Computed values

We ran r2SCAN+rVV10 on a sheet of TaGaOCl4 (C2) (3 layers) and found that its surface EA is 5.13 eV. We ran DFT-HSE06 on Pd substituting for Hf (PdHf) in hafnium oxide (Pca2_1, no. 29) and found that its ε(2+/+) − E_v is 0.52 eV, its E_c − ε(2+/+) is 5.56 eV, its ε(+/0) − E_v is 0.75 eV, its E_c − ε(+/0) is 5.33 eV, its ε(0/-) − E_v is 1.91 eV and its E_c − ε(0/-) is 4.18 eV. When Ag16ScB15Se32 (I-4, no. 82) is calculated with r2SCANh, the computed energy gap is 2.60 eV. When pyrophanite (MnTiO3) (R-3) is calculated with BLYP (remark: without LO-TO splitting), the highest phonon wavenumber at q = 0 (without LO–TO splitting) is 615 1/cm. Measurements on it find a highest zone-centre phonon of 684 cm⁻¹ (ilmenite, ceramic, 300 K, Raman spectroscopy).